DFT results

formula  space group  system  theory  remark  result  lab value
amorphous aluminum silicon boron oxide (Si/(Al+Si+B) = 0.12, B/(Al+Si+B) = 0.09)  -  -  r2SCAN  a learned potential made the glass  static dielectric constant 8.010  -
inverse spinel Mg2TiO4  Imma  -  r2SCAN  -  C44 110 GPa; C55 103 GPa; C66 49.8 GPa  -
BiCuBa  P6$_{3}$/mmc  -  r²SCAN + SOC  The undoped crystal's own electrons and holes change the coefficient by 10 μV/K or more up to 10²⁰ per cm³ at 300 K, up to 10²⁰ at 600 K and up to 10²⁰ at 900 K, and the second set's often at heavier doping and lower temperature too. Those values, of which some even have their sign reversed, hang on the overlap, and on giving electrons and holes the same relaxation time. r2SCAN can close a real gap  intrinsic σ/τ at 300 K 13 ×10¹⁸ per Ω m s; intrinsic σ/τ at 600 K 15 ×10¹⁸ per Ω m s; intrinsic σ/τ at 900 K 19 ×10¹⁸ per Ω m s  -
GeIrTe  P2$_{1}$/c  T = 300 K  r2SCAN  -  median mean free path of heat-carrying phonons 97 nm; median speed of heat-carrying phonons 2.5 km s⁻¹; median relaxation time of heat-carrying phonons 36 ps  -
ordered LaTe$_{0.8}$S$_{0.2}$  I4/mmm  -  r²SCAN+rVV10  -  DOS at E$_{F}$ 0.58 per eV per atom  -
KHgSnBr5  C2/c  -  r²SCAN+rVV10  -  Sn 5p PDOS per atom integrated over occupied states 1.4; Br 4p PDOS per atom integrated over occupied states 5.5; centroid of the occupied Br 4p PDOS (E$_{VBM}$ = 0) -2.43 eV  -
PtFe$_{7}$  I4/mmm  -  HSE12s  -  N(E) within ~0.2 eV of E$_{F}$ 0.327 states/eV per atom; electron spin polarization in an energy window around E$_{F}$ -30.38 %; highest spin moment of any atom 3.366 μB  -
V$_{4}$MnO$_{5}$  Cmcm  -  r²SCAN+U  -  largest atom-resolved magnetic moment 4.17 μB; magnetic polarization J 0.00 T; FM stabilisation energy against the most favourable competing order -292 meV per magnetic atom  -
Ba$_{2}$Sn$_{0.722}$Zr$_{0.278}$O$_{4}$  I4/mmm  random alloy  r2SCAN  -  atomic volume 16.6 A^3/atom  -
Pt$_{2}$B(0001)/tin selenide (010) [Cmcm]  -  -  r²SCAN+rVV10  -  shortest interfacial contact distance 2.65 angstrom; interface dipole Δ 1.37 eV  -
NbHf$_{3}$N$_{4}$  Pmm2  -  PBEsol  -  heat of formation -1.44 eV/atom  -
C$_{3}$H$_{4}$KN$_{9}$O$_{3}$  P-1  -  r²SCAN+rVV10  -  atomic volume 10.9 A^3/atom  volume 11.72 Å³/atom (200 K, diffraction)
Sc3Ni2Ga  P4/mmm  -  r2SCAN  -  electrical resistivity along the a axis at 300 K 19 μΩ cm; electrical resistivity along the c axis at 300 K 40 μΩ cm  -
TmNdCs$_{2}$Se$_{4}$  P2/m  -  r²SCAN+rVV10  -  n-type DOS effective mass 0.92 m₀; N$_{C}$ (300 K) 2.2e+19 per cm³; energy of the next conduction band above the lowest one 0.00 eV; valence-band hole effective mass 0.74 m₀; density-of-states mass m$_{d}$* for holes 1.4 m₀; N$_{V}$ (300 K) 4.3e+19 per cm³  -
NaOH·4H$_{2}$O  C2  -  r²SCAN+rVV10  -  distance to the convex hull 0.0 meV per atom; cohesive energy E$_{c}$ 3.60 eV/atom; density 1.46 g/cm^3  -
Ag2In2SeS3  C2  F on Se's site, in the growth that favours it most  r²SCAN+rVV10 with HSE06 band edges  -  defect formation enthalpy with the Fermi energy at midgap 1.08 eV  -
Li$_{5}$Mn$_{3}$P$_{4}$O$_{16}$  Pm  -  r²SCAN+U  -  heat of formation -2.51 eV/atom  -
BiIn$_{2}$Al$_{2}$AsSb$_{2}$  Fmm2  -  LDA  -  heat of formation -0.10 eV/atom  -
LaPd$_{3}$(100)/strontium sulfide (100)  -  -  r²SCAN+rVV10  -  shortest interfacial contact distance 2.96 angstrom; interface dipole Δ 0.488 eV  -
NbKO$_{3}$  Amm2  at 10 gigapascals  vdW-DF2  -  electron band mass 0.45 m₀  -
In$_{3}$S$_{2}$  C2/m  -  r2SCAN  -  heat of formation -0.52 eV/atom  -
La2NHTe  I-4m2  -  r2SCAN  -  bandgap pressure coefficient α$_{P}$ -26.3 meV/GPa; calculated volumetric deformation potential of the energy gap 1.74 eV; calculated rate of change of the minimum vertical gap with the natural logarithm of volume 0.59 eV; modulus of hydrostatic compression 66.1 GPa  -
CrSeS  R3m  -  r²SCAN+rVV10  -  mean imaginary part of the interband dielectric function from 800 to 2500 nm 12  -
AlZnLa$_{3}$S$_{7}$  P6$_{3}$  -  r2SCAN  -  incompressibility 59 GPa  -